Simulation summary

crystal  space group  system  method  remark  result  measured
CaZr$_{2}$Ir$_{2}$  I4/mmm  -  DFT-r2SCAN  -  quadrupole coupling size (Zr) 31.8 MHz; highest NQR line (Zr) 9.55 MHz  -
As$_{2}$S$_{2.25}$Se$_{0.75}$  P2$_{1}$/c  substitutionally disordered alloy  DFT-HSE06  -  calculated band gap with spin-orbit coupling 2.48 eV; calculated least direct gap 2.76 eV; calculated gap bowing 0.27 eV  -
rock-salt ScN  Fm$\bar{3}$m  -  vdW-DF2  -  volume 12 Å³/atom  volume = 10.94 Å³/atom (diffraction)
ordered Ta$_{0.25}$Nb$_{0.75}$VO$_{5}$  Pm  -  DFT-r2SCAN  -  calculated least direct gap with spin-orbit coupling 2.42 eV  -
Ca$_{2}$Pd$_{2}$Sb(151)  Fdd2  -  DFT-r2SCAN  -  surface energy 0.8 J/m2  -
Ti$_{2}$Ta$_{4}$W$_{3}$  P$\bar{3}$m1  -  DFT-r2SCAN  -  mean Bader basin volume (Ti) 10.6 Å³; mean Bader basin volume (Ta) 17.1 Å³; mean Bader basin volume (W) 20.9 Å³  -
MgZr$_{8}$Al$_{2}$Pb$_{3}$SnN$_{4}$  P3m1  -  DFT-r2SCAN  -  volume 19 Å³/atom  -
Ti2SiAsTe2  P-4m2  -  r2SCAN+rVV10  -  shear modulus 35.7 GPa; Young's modulus 87.2 GPa; Poisson ratio 0.22; density 5.98 g/cm³; hydrostatic bulk modulus 41.1 GPa; universal anisotropy index 2.9  -
ordered BeCd$_{0.25}$Zn$_{0.75}$Se$_{2}$  P3m1  -  DFT-PBEsol  -  mean electron effective mass 0.16 m_e  -
Ca$_{2}$PdAu  P2$_{1}$/m  -  DFT-r2SCAN  -  reflectance (450 nm) 47 %; reflectance (550 nm) 56 %; reflectance (633 nm) 58 %; reflectance (650 nm) 57 %  -
Na$_{3}$Ag$_{5}$Cl$_{8}$  R$\bar{3}$m  -  DFT-HSE06  -  calculated least direct gap 3.02 eV; calculated band gap with spin-orbit coupling 2.99 eV  -
CrO  P4$_{2}$/mmc  -  derived from the RPA on the spins' coupling (on r2SCAN+U's orbitals)  -  lead of the best antiparallel order over parallel spins by the RPA 289 meV per magnetic atom  -
Cu2GaAlO4  P-3m1  Mg on Cu's site, in the growth that favours it most  r2SCAN with HSE06 band edges  -  formation energy with Fermi level in mid gap 2.91 eV  -
Si$_{5}$O(PO$_{4}$)$_{6}$  R$\bar{3}$  absolute temperature 600 K  DFT-r2SCAN  -  lattice thermal conductivity within one 100 nm grain (a) 3.7 W/(m K); lattice thermal conductivity within one 100 nm grain (b) 3.7 W/(m K); lattice thermal conductivity within one 100 nm grain (c) 3.0 W/(m K)  -
Cd$_{2}$PdO$_{4}$  Pbam  -  DFT-r2SCAN  -  energy above hull 0.0 meV/atom; cohesive energy 3.50 eV/atom; density 7.77 g/cm³  -
Ni3TiTe4  P-43m  -  DFT-r2SCAN  -  states at the Fermi level per eV per atom of its element (Ni 3d) 1.02; states at the Fermi level per eV per atom of its element (Ti 3d) 0.70; states at the Fermi level per eV per atom of its element (Te 5s) 0.010; states at the Fermi level per eV per atom of its element (Te 5p) 0.56  -
ordered PbZr$_{0.5}$Ti$_{0.5}$O$_{3}$  P4mm  conduction electrons  r2SCAN+SOC  -  Seebeck coefficient at 300 K (doping 1e+18 per cm³) -397 μV/K; Seebeck coefficient at 300 K (doping 1e+19 per cm³) -214 μV/K; Seebeck coefficient at 300 K (doping 1e+20 per cm³) -137 μV/K; Seebeck coefficient at 300 K (doping 1e+21 per cm³) -60 μV/K  -
KGdZn$_{6}$V$_{16}$O$_{48}$  P1  -  DFT-r2SCAN  the magnetic order is undecided  net magnetic moment 0.1 μB/atom  -
pyrite-type RuO$_{2}$  -  -  DFT-HSE06  -  calculated least direct gap 1.42 eV  -
ZnFeSnO$_{4}$  Imma  -  r2SCAN+U and HSE06  -  electronic permittivity 3.92; ionic permittivity 6.24; refractive index 1.98; birefringence 0.058; reflectance below the gap 0.108; electronic polarisability 9.69 Å³ per formula unit  -
BaPaS$_{3}$  Pnma  -  r2SCAN+rVV10  -  mean Bader basin volume (Ba) 27.6 Å³; mean Bader basin volume (Pa) 20.1 Å³; mean Bader basin volume (S) 31.9 Å³  -
LaCu$_{2}$Ag  R$\bar{3}$m  -  DFT-r2SCAN  -  resistivity times mean free path along worst axis 24.7 ×10⁻¹⁶ Ω m²  -
Cr$_{2}$S$_{3}$  P$\bar{3}$  -  DFT-r2SCAN  -  effective density of valence states at 300 K 2.1e+20 per cm³; distance to the next valence band of its spin 0.00 eV; distance to the valence top of the other spin 0.05 eV  -
Co4Ag3  R-3m  +1.5% uniaxial strain along [11-20], other dimensions held  PBEsol+DMFT  -  largest lasting moment of a d shell in the paramagnet 1.202 μB; largest instantaneous moment of a d shell 1.754 μB; mass enhancement of the quasiparticles 3.325  -
TaNb$_{2}$As  I$\bar{4}$  -  DFT-r2SCAN  -  bulk modulus 203 GPa  -
C$_{20}$H$_{22}$Br$_{2}$N$_{2}$O$_{2}$  P$\bar{1}$  -  r2SCAN+rVV10 shifted to the HSE06 gap  -  refractive index at 589 nm (at 23° from a) 1.61; refractive index at 589 nm (at 48° from b) 1.96; refractive index at 589 nm (at 42° from c) 2.18  -
FrCl  Pm$\bar{3}$m  -  r2SCAN+rVV10  -  bulk over shear modulus 1.67; longitudinal sound speed 2.52 km/s; transverse sound speed 1.45 km/s; mean sound speed 1.61 km/s; Debye temperature 145 K; minimum lattice thermal conductivity 0.28 W/(m K)  -
K$_{7}$CaLu$_{2}$B$_{15}$O$_{30}$  R32  -  DFT-r2SCAN  -  mean Bader basin volume (K) 20.5 Å³; mean Bader basin volume (Ca) 12.6 Å³; mean Bader basin volume (Lu) 12.2 Å³; mean Bader basin volume (B) 1.6 Å³; mean Bader basin volume (O) 17.2 Å³  -
B2 ErMg(100)/cubic Y$_{3}$Al$_{5}$O$_{12}$(100) interface  -  -  r2SCAN+rVV10  this method failed a lab check: work of separation  work of separation 2.18 J/m²  -
MgHf$_{3}$O  Cmcm  -  DFT-r2SCAN  -  density 10.77 g/cm³; energy above competing phases 181 meV/atom; cohesive energy 5.75 eV/atom; states at Fermi level 0.54 per eV per atom  -
Sr2NiO3F  P4/nmm  -  DFT-PBEsol  -  lowest optical phonon at the zone centre (negative if imaginary) 55.89 cm⁻¹  -
C  R$\bar{3}$m  -  r2SCAN+SOC  The undoped crystal's own electrons and holes change the coefficient by 10 μV/K or more up to 10²⁰ per cm³ at 300 K, up to 10²⁰ at 600 K and up to 10²⁰ at 900 K, and the second set's often at heavier doping and lower temperature too. Those values, of which some even have their sign reversed, hang on the overlap, and on giving electrons and holes the same relaxation time. r2SCAN can close a real gap. HSE06 gives these bands no gap  undoped conductivity over relaxation time (a, 300 K) 25 ×10¹⁸ per Ω m s; undoped conductivity over relaxation time (a, 600 K) 38 ×10¹⁸ per Ω m s; undoped conductivity over relaxation time (a, 900 K) 48 ×10¹⁸ per Ω m s; undoped conductivity over relaxation time (c, 300 K) 1.6 ×10¹⁸ per Ω m s; undoped conductivity over relaxation time (c, 600 K) 2.2 ×10¹⁸ per Ω m s; undoped conductivity over relaxation time (c, 900 K) 2.9 ×10¹⁸ per Ω m s  -